DFT results

Formula; Space group; System; Theory; Remark; Result; experiment
TaRu; P4/nmm; -; PBEsol+DMFT; -; calculated E_gap 0.00 eV; -
BaAg2F8; I-4; -; r2SCAN; -; "effective mass of conduction electrons within the a–b plane 11 m_e; me* along c 49 m_e"; -
hexagonal AuSn(10-11)/tetragonal calcium peroxide (001) interface; -; -; r2SCAN+rVV10; -; "shortest film–substrate distance 1.95 Å; interface dipole barrier 0.500 eV"; -
LaCo2GaC; Cmcm; -; r2SCAN; -; "occupied Ga 4s band centre relative to EF -6.72 eV; per-atom electron population of the occupied Ga(4p) states 2.4; occupied Ga 4p band centre relative to EF -2.58 eV; per-atom electron population of the occupied C(2p) states 3.2; occupied C 2p band centre relative to EF -3.66 eV"; -
Ti5NbC2N4; Amm2; -; MACE-MPA-0 (machine-learned potential); -; lowest zone-centre optic mode frequency (negative when imaginary) 159.1 1/cm; -
LuFeGe2; Cmcm; -; PBEsol; -; DOS near EF (about ±0.2 eV) 0.801 states/eV per atom; -
BeSi4S9; P42/mnm; -; r2SCAN; -; net magnetic moment μ 0.00 μ_B/atom; -
NiVF6; R-3; -; r2SCAN+U; -; "calculated density 3.87 g cm⁻³; E_hull (compound itself excluded from the hull) -20 meV/atom"; -
Ag2Pb3Br8; C2/m; -; r2SCAN shifted to the HSE06 gap with spin–orbit coupling; -; "refractive index at 589 nm nearly normal to the bc plane 2.28; refractive index at 589 nm for light polarized along b 2.38; refractive index at 3° from [001] at a wavelength of 589 nm 2.38"; -
bixbyite indium oxide; Ia-3; defect pair of a carbon-for-oxygen substitution and a silicon-for-indium substitution (CO–SiIn); PBE0; "C_O–Si_In(+5) has rearranged away from the named sites; C_O–Si_In(+5) may not be converged; C_O–Si_In(+4) has rearranged away from the named sites"; (+5/+4) transition level above the valence band 2.31 eV; -
ReAl12; Im-3; -; r2SCAN; -; "average volume of rhenium atoms by Bader partitioning 43.6 Å³; average volume of aluminum atoms by Bader partitioning 13.8 Å³"; -
Cu3AsS4; I-42m; -; r2SCAN+rVV10; -; "calculated density 4.57 g cm⁻³; E_hull (compound itself excluded from the hull) 24 meV/atom; cohesive energy Ec 3.75 eV per atom"; density 4.38 g/cm³ (tetragonal, natural mineral, minor Sb)
GdMoO4F; P21/c; absolute temperature 300 K; r2SCAN; -; "lattice thermal conductivity along the a axis within a single 100 nm grain 1.6 W/m·K; lattice thermal conductivity along the b axis within a single 100 nm grain 1.4 W/m·K; grain-interior phonon thermal conductivity parallel to c at 100 nm grain size 1.9 W/m·K"; -
Rb4AgNp3O12; Im-3m; -; r2SCAN+U; -; formation energy -2.48 eV per atom; -
KCoFe2Br8; P1; -; r2SCAN+U+rVV10 shifted to the HSE06 gap; -; "calculated E_onset − Eg 0.20 eV; direct-transition absorption onset at α = 10 × 10⁴ cm⁻¹ 2.68 eV; absorption coefficient at 589 nm from direct transitions 0.00 per μm; theoretical maximum power conversion efficiency of a 0.5 μm thick solar cell from direct absorption 18.3 %"; -
Ca2NiRh3Sb4; P-4m2; -; r2SCAN; -; "⟨q_Bader⟩(Ca) 1.45 e; ⟨q_Bader⟩(Ni) -0.23 e; ⟨q_Bader⟩(Rh) -0.89 e; ⟨q_Bader⟩(Sb) 0.00 e"; -
CsAgNpS3; Cmcm; at 300 K; r2SCAN+rVV10; -; "median speed of heat-carrying phonons along the lowest-κ direction 0.92 km/s; τ_median of heat carriers along the axis of smallest κ 19 ps"; -
MnP-type NiSi; Pnma; -; r2SCAN; -; "lattice parameter a 5.136 Å; lattice parameter b 3.323 Å; c lattice constant 5.579 Å; calculated density 6.054 g cm⁻³; mean nearest-neighbor separation 2.264 Å; shortest Si nearest-neighbour distance 2.264 Å"; a = 5.182, b = 3.334, c = 5.619 Å (powder X-ray diffraction, on the paper's own axes), density 5.97 g/cm³ (orthorhombic, calculated from X-ray lattice constants)
VCoPt6; P4/mmm; -; r2SCAN; -; DOS(EF) 0.84 per eV per atom; -
CaPdPtGa2; P4/nmm; -; r2SCAN; -; "size of the Pd NMR quadrupolar coupling CQ 80.6 MHz; highest ν_NQR(Pd) 24.2 MHz"; -
thallium bismuth telluride; R3m; temperature: 300, bands: hse06, carriers: holes, doping: 19; strained cells' levels (r2SCAN, without spin-orbit coupling); -; hole deformation potential Ξh 5.2 eV; -
Ni2ScO3; P21/m; -; r2SCAN+U; -; "calculated density 5.13 g cm⁻³; E_hull (compound itself excluded from the hull) 222 meV/atom"; -
Cs2MoI6; P-3m1; -; r2SCAN; -; "DOS near EF (about ±0.2 eV) 0.519 states/eV per atom; spin polarization near the Fermi level 97.82 %; maximum spin magnetic moment on a single atom 1.962 Bohr magnetons"; -
melt-quenched amorphous aluminum silicon lanthanum barium oxide (Si/(Al+Si+La+Ba) = 0.21, La/(Al+Si+La+Ba) = 0.12, Ba/(Al+Si+La+Ba) = 0.09); -; -; r2SCAN; a learned potential made the glass; static dielectric constant ε0 9.939; -
NH4Li(NH3)4PNH2S3·NH3; P-1; -; r2SCAN+rVV10; -; "second-order elastic constant C24 -1.1 GPa; second-order elastic constant C25 -0.1 GPa; second-order elastic constant C26 -1.8 GPa; second-order elastic constant C34 1.6 GPa; second-order elastic constant C35 -2.5 GPa; second-order elastic constant C36 -1.3 GPa"; -
Mn8N; P42/mnm; -; r2SCAN; -; "partial DOS of Mn 3d states at EF per eV and Mn atom 0.50; partial DOS of N 2p states at EF per eV and N atom 0.074"; -
ordered Hf0.5Ti4.5Ge3; P312; -; optB86b-vdW; -; DOS near EF (about ±0.4 eV) 0.778 states/eV per atom; -
W(S0.8635Te0.1365)2; R3m; random substitutional alloy; HSE06; -; "calculated Eg^SOC 1.50 eV; calculated direct band gap 2.11 eV; calculated bandgap bowing coefficient b -0.43 eV"; -
CsK2TeF; P4/mmm; -; r2SCAN+rVV10; -; "E above hull 50 meV/atom; cohesive energy Ec 3.12 eV per atom; calculated density 3.66 g cm⁻³; formation energy E_f calculated with spin–orbit coupling (SOC) -1.915 eV per atom"; -
layered LiCoO2; R-3m; -; HSE06; -; "high-frequency dielectric constant 4.91; real part of the refractive index 2.22; birefringence 0.502; sub-bandgap reflectance 0.143; clamped-ion polarisability 4.30 Å³ per formula unit"; -
W2Ru5AlB2; P4/mbm; -; r2SCAN; -; "absorption cross section per unit volume of a small sphere in water from 400 to 700 nm 8.5 μm²/μm³; absorption cross section per unit volume of a small sphere in water from 700 to 1350 nm 2.5 μm²/μm³"; -
antifluorite dimagnesium carbide; -; NM calculation; r2SCAN; -; cell volume per atom 13.3 Å³ per atom; -